composition	volume of the unit cell (measured)
HfS2 (hexagonal, P-3m1, Z = 1)	66.87 Å³, or 22.29 Å³ per atom
Na2CoGeO4 (Pc, Z = 2, diffraction)	214 Å³, or 13.38 Å³ per atom
CrSb (NiAs type, P63/mmc, Z = 2, 298 K)	80.4 Å³, or 20.10 Å³ per atom
SiC (21R, R3m, hexagonal axes, 42 atoms per cell)	434.2 Å³, or 10.34 Å³ per atom